Simulation summary

At the r2SCAN+rVV10 level, Cl3 In1 Mg1 (R3m, No. 160) shows a density of 3.37 g/cm³, an energy above competing phases of 24 meV/atom and a cohesive energy of 3.40 eV/atom.
According to DFT (PBEsol), As1 Cu1 Hf1 Si1 (P4/nmm, No. 129) has a resistivity at 300 K of a square wire 8 nm wide of 44.9 μΩ cm.
At the DFT (r2SCAN) level, Co1 Si1 Th1 (I4_1md, No. 109) shows a largest atomic moment of 0.77 μB, a magnetisation of 0.15 T, a size of the spin polarisation at Fermi level of 1 % and a lead of parallel spins over the best other order of 10 meV per magnetic atom.
According to r2SCAN+rVV10, Na4In2H (Pmmn) has a formation energy of -0.1 eV/atom.
According to r2SCAN+rVV10, CsGdS2 (R-3m) has a magnetic moment of 0.0 μB/atom.
According to revPBE, Mo2 Nb1 W1 (Fm-3m, No. 225) has a density of states within about 0.2 eV of the Fermi level of 0.492 states/eV per atom.
According to hybrid DFT (HSE06), In1 Nd1 S2 (Fd-3m, No. 227) (remark: 4f levels left out) has a calculated band gap of 1.2 eV.
According to DFT (r2SCAN), Al1 K1 O2 (Pna2_1, No. 33) has a volume of 15 Å³/atom. When Al1 K1 O2 (Pbca) is measured, the volume is 14.35 Å³/atom (diffraction).
According to DFT (r2SCAN), Pt2 Rh1 Y1 (P4/mmm, No. 123) has a density of 14.36 g/cm³, a cohesive energy of 6.12 eV/atom and a states at Fermi level of 0.94 per eV per atom.
At the PBEsol, from the optical spectrum level, Ba2 Sr2 Tl1 (I4/mmm, No. 139) (wavelength: 555, thickness: 10) shows a plasma energy of the free electrons of 2.21 eV.
According to DFT (PBEsol), ScAl2N3 (I-4m2) has a bulk modulus of 179 GPa.
According to PET-OMat, Reuss's bound at 300 K, on a structure that the potential relaxed and DFT didn't, Si2 Ti2 Y1 Zr1 (P4/nmm, No. 129) has a Reuss bulk modulus at 300 K by a learned potential of 91.7 GPa.
According to DFT (r2SCAN), HfZrCSi (P4/mmm) has a density of states within about 0.2 eV of the Fermi level of 0.154 states/eV per atom, a mean Fermi velocity of 4.994 10⁵ m/s, a shear modulus (Hill average) of 98.59 GPa, a Young's modulus (Hill average) of 244.5 GPa, an elastic constant C11 of 287.9 GPa and an elastic constant C12 of 124.1 GPa.
At the DFT (r2SCAN) level, B8 Ca6 La6 O27 (P-62m, No. 189) shows a density of 4.56 g/cm³, an energy above competing phases of 46 meV/atom and a cohesive energy of 6.70 eV/atom.
At the DFT (r2SCAN) level, LiFeH3 (Pm-3m) shows a magnetic moment of 0.0 μB/atom.
At the rev-vdW-DF2 level, Au1 Cl2 I1 (C2/m, No. 12) shows a formation energy of -0.3 eV/atom.
According to HSE06+D3, rhombohedral Bi2Se3 (R-3m) has a calculated least direct gap of 1.08 eV and a density of 7.31 g/cm³. Experiment gives it a band gap of 0.27 eV (tetradymite, 298 K) and a density of 7.7 g/cm³ (293 K).
At the vdW-DF level, a two-dimensional crystal of Se1 Te1 V1 (two layers, parallel, Se over a hollow) shows a largest spin moment on one atom of 0.991 μB.
According to DD-RSH-CAM, B5 H21 Mg3 (Cc, No. 9) has a calculated excess of the least direct gap over the band gap by DD-RSH-CAM of 0.04 eV.
According to DFT (r2SCAN), Al1 B1 (Cmcm, No. 63) has a formation energy of 0.1 eV/atom.
According to r2SCAN+D4, AlI3 (P21/c) has a density of 3.98 g/cm³ and an energy above competing phases of -201 meV/atom. Experiment gives AlI3 (P21/c) a density of 3.98 g/cm³ (288 to 298 K).
At the r2SCAN+rVV10 level, Al6 H4 Li5 (R-3m, No. 166) shows a root-mean-square Fermi velocity of 9.80 10⁵ m/s, a resistivity times mean free path of 17.9 10⁻¹⁶ Ω m², a resistivity times mean free path, along the best axis of 12.0 10⁻¹⁶ Ω m², a highest plasma frequency of any direction of 6.95 eV and a difference between the highest and the lowest plasma frequency of 6.66 eV.
At the DFT (r2SCAN) level, Be2 F7 Y1 (C2/m, No. 12) shows a magnetic moment of 0.0 μB/atom.
At the DFT (PBEsol) level, ordered Cd0.5Hg0.5S (P3m1, No. 156) (at 6 GPa) (remark: without LO-TO splitting) shows a highest zone-center phonon of 329 cm-1.
At the PBE0@PBE level, Na2MgZnAs2 (P-4m2) shows a calculated band gap of 1.9 eV.
According to hybrid DFT (HSE06), Li1 N2 P1 (I-42d, No. 122) has a calculated least direct gap of 6.04 eV.
According to DFT (r2SCAN), Ba1 Co1 La1 O4 (I4mm, No. 107) has a density of 7.01 g/cm³, an energy above competing phases of 41 meV/atom and a cohesive energy of 5.77 eV/atom.
At the optB88-vdW level, rock-salt LaS (Fm-3m) (-2% biaxial strain in the (001) plane) shows a density of states within about 0.2 eV of the Fermi level of 0.471 states/eV per atom, a mean Fermi velocity of 8.426 10⁵ m/s, an energy relative to the unstrained cell of 15.22 meV/atom and a mean in-plane stress, positive in tension of -5.059 GPa.
According to DFT (r2SCAN), N2 Pa1 Th1 (R-3m, No. 166) has a magnetic moment of 0.0 μB/atom.
According to DFT (r2SCAN), KMoF4 (Fdd2) has a calculated band gap of 2.7 eV.
According to Boltzmann equation in r2SCAN, Cr1 La2 O6 (C2/c, No. 15) has a mean lattice thermal conductivity at 300 K by the Boltzmann equation in r2SCAN of 2.00 W/(m K).
According to hybrid DFT (HSE06), Ba1 Cd1 O8 S2 (R-3m, No. 166) has a calculated band gap of 5.4 eV.